DFT results

DFT-HSE06 run on CdSnO3 (cadmium metastannate) (P2_1/m, monoclinic), -2.25% uniaxial strain along [010], other dimensions held finished: calculated energy band gap = 2.49 eV [experiment: unstrained CdSnO3 (Pnma): band gap 3.0 eV (powder)]
DFT-r2SCAN run on Ca2Pt4Ga3Sb (P-4m2, tetragonal) finished: unscreened Drude plasma energy = 4.33 eV, lowest unscreened intraband plasma energy over electric-field directions = 2.92 eV, first (lowest) plasmon energy = 12.93 eV, quasi-static Q_LSPR (−ε1/ε2) at 633 nm = 0.77, solar-weighted absorptance of an optically thick sample = 35 %, visible light transmittance of a 10 nm film = 31 %